Calculated properties

HSEsol gives NiPtBi2 [P-3m1] (remark: without LO-TO splitting) a highest zone-center phonon frequency of 217 cm-1.
r2SCAN predicts that AuPd2RhMg4 [R-3m] (uniaxially strained by +2% along [0001]) (remark: without LO-TO splitting) has a highest zone-center phonon frequency of 297 cm-1.
In experiments on SrO2 (I4/mmm), the highest zone-centre phonon is 865 cm⁻¹ (powder, Raman). LDA predicts that SrO2 [Pa-3] (remark: without LO-TO splitting) has a highest zone-center phonon frequency of 914 cm-1.
PET-OMat-S (machine-learned potential) gives InBiPb2S5 [Cmc21] (remark: doubtful: it relaxed to a cell whose proportions differ from the given one's by over 8%; without LO-TO splitting) a highest zone-center phonon frequency of 330 cm-1.
r2SCAN+U predicts that V2MnSbO8 [Cmmm] (remark: has imaginary modes; without LO-TO splitting) has a highest zone-center phonon frequency of 793 cm-1.
r2SCAN predicts that omega-Fe [P6/mmm] (remark: without LO-TO splitting) has a highest zone-center phonon frequency of 278 cm-1.
PET-OMat-S (machine-learned potential) gives LaIrRh [Imma] (remark: without LO-TO splitting) a highest zone-center phonon frequency of 209 cm-1.
SevenNet-0 (machine-learned potential) predicts that HfZn2Se4 [I-42m] (remark: without LO-TO splitting) has a highest zone-center phonon frequency of 224 cm-1.